DFT results

r2SCAN meta-GGA run on Ti2AuZn (P4/mmm) finished: hull distance = 4 meV atom⁻¹, energy of cohesion = 3.95 eV per atom, DOS(EF) = 0.60 per eV per atom, Sommerfeld constant without mass enhancement = 5.64 mJ/(mol K²), density ρ = 9.23 g/cc, formation energy with SOC = -0.410 eV per atom
r2SCAN meta-GGA run on La3Ir2Pt2Ge4 (Immm, #71) finished: hull distance = 0.0 meV atom⁻¹, energy of cohesion = 5.88 eV per atom, DOS(EF) = 0.55 per eV per atom, Sommerfeld constant without mass enhancement = 14.3 mJ/(mol K²), density ρ = 10.74 g/cc, formation energy with SOC = -1.061 eV per atom
r2SCAN meta-GGA run on Ca2In8Ga (P4/mmm, #123) finished: energy of cohesion = 2.66 eV per atom, DOS(EF) = 0.40 per eV per atom, Sommerfeld constant without mass enhancement = 10.3 mJ/(mol K²), density ρ = 6.24 g/cc
r2SCAN meta-GGA run on Mn2Co21B6 (Fm-3m) finished: 300 K volume = 9.88 A^3/atom, mass density at 300 K = 8.19 g/cc, static bulk modulus = 207 GPa, bulk modulus K at T = 0 K = 202 GPa, bulk modulus K at T = 300 K = 197 GPa, heat capacity at constant pressure (T = 300 K) = 658 J/(mol K)
PBEsol+DMFT run on TiZrZn2 (P4/mmm), on the lattice of ScZrZn2 finished: Sommerfeld coefficient γ = 2.480 mJ/(mol K²)
r²SCAN+rVV10 run on non-crystalline Si-Al-B-O (cation ratio Si:Al:B = 56:30:14) (remark: a learned potential made the glass) finished: lattice vibrational entropy at 300 K = 1.70 k_B per atom, ZPE = 104 meV atom⁻¹
PBEsol+DMFT run on ordered Hf0.25Zr0.75Co (Pmmm, #47) finished: Sommerfeld coefficient γ = 8.520 mJ/(mol K²)
r2SCAN meta-GGA run on Mg2Pt4In3 (Cmce, #64) finished: hull distance = 153 meV atom⁻¹, energy of cohesion = 4.30 eV per atom, DOS(EF) = 0.31 per eV per atom, Sommerfeld constant without mass enhancement = 6.57 mJ/(mol K²), density ρ = 11.28 g/cc, formation energy with SOC = -0.564 eV per atom
PBEsol+DMFT run on CoPtSe4 (P2/m, #10), uniaxially strained by -3% along [010] finished: Sommerfeld coefficient γ = 5.010 mJ/(mol K²)
r²SCAN+rVV10 run on Sr3Pt4Sb4 (Immm, #71) finished: hull distance = 34 meV atom⁻¹, energy of cohesion = 4.70 eV per atom, DOS(EF) = 0.46 per eV per atom, Sommerfeld constant without mass enhancement = 11.9 mJ/(mol K²), density ρ = 9.21 g/cc, formation energy with SOC = -0.897 eV per atom
r2SCAN meta-GGA run on MgZr2Ti (P4/mmm, #123) finished: hull distance = 18 meV atom⁻¹, energy of cohesion = 4.44 eV per atom, DOS(EF) = 0.87 per eV per atom, Sommerfeld constant without mass enhancement = 8.16 mJ/(mol K²), density ρ = 4.88 g/cc
r²SCAN+rVV10 run on amorphous Si47H29N18C6 at 2.487 g/cm³ (remark: a learned potential made the glass) finished: lattice vibrational entropy at 300 K = 1.42 k_B per atom, ZPE = 140 meV atom⁻¹
r2SCAN meta-GGA run on SrPtSi3 (I4mm, #107) finished: hull distance = 0.0 meV atom⁻¹, energy of cohesion = 4.99 eV per atom, DOS(EF) = 0.29 per eV per atom, Sommerfeld constant without mass enhancement = 3.50 mJ/(mol K²), density ρ = 6.59 g/cc, formation energy with SOC = -0.686 eV per atom
PBEsol+DMFT run on CaVO3 (R-3c) finished: Sommerfeld coefficient γ = 8.140 mJ/(mol K²); vs expt.: CaVO3 (Pnma): Sommerfeld coefficient 9.25 mJ/(mol K²) (below 20 K, by heat-pulse calorimetry, on a polycrystal)
r2SCAN meta-GGA run on Y3Pd2 (P4/mbm, #127) finished: hull distance = 23 meV atom⁻¹, energy of cohesion = 4.83 eV per atom, DOS(EF) = 0.68 per eV per atom, Sommerfeld constant without mass enhancement = 8.00 mJ/(mol K²), density ρ = 6.61 g/cc
r2SCAN meta-GGA run on Y2IrAl8 (P4/mmm, #123) finished: hull distance = 25 meV atom⁻¹, energy of cohesion = 4.61 eV per atom, DOS(EF) = 0.26 per eV per atom, Sommerfeld constant without mass enhancement = 6.8 mJ/(mol K²), density ρ = 4.79 g/cc, formation energy with SOC = -0.599 eV per atom